Computed values

| Formula | Space group | Method | Remark | Result | experiment |
|---|---|---|---|---|---|
| rubidium yttrium sulfide (RbYS<sub>2</sub>) | #194 | PET-OMat-S (machine-learned potential) | - | atomic volume 27.6 Å^3/atom | RbYS2 (R-3m): volume 26.95 Å³/atom (302 K, diffraction) |
| SrTe (100) [Fm-3m]/BaSe (100) [Fm-3m] interface, lattice match 2 | - | r2SCAN+rVV10 with HSE06 band edges | - | band offset VBM(SrTe) − VBM(BaSe) 0.476 eV; band offset CBM(SrTe) − CBM(BaSe) 0.00583 eV | - |
| yttrium aluminum oxide (YAlO<sub>3</sub>) | #26 | DFT-r2SCAN | - | ΔE<sub>f</sub> -3.56 eV/atom | YAlO3 (perovskite, Pnma): formation enthalpy -1813.4 kJ/mol (298 K) |
| calcium cobalt nitride (CaCoN) | #131 | DFT-r2SCAN | without scattering by spins | κ<sub>L</sub> along a at 300 K (BTE, r2SCAN) 29.17 W/mK; κ<sub>ph</sub>(300 K) parallel to b from the Peierls–Boltzmann equation at the r²SCAN level 29.17 W/mK; r2SCAN BTE lattice thermal conductivity along c at 300 K 7.48 W/mK; lattice contribution to the thermal conductivity at 300 K (directional average, single isotope per element, r2SCAN + BTE) 22.24 W/mK; phonon thermal conductivity κ<sub>ph</sub> in the direction where it is highest, from the Boltzmann equation with r2SCAN at 300 K 29.17 W/mK | - |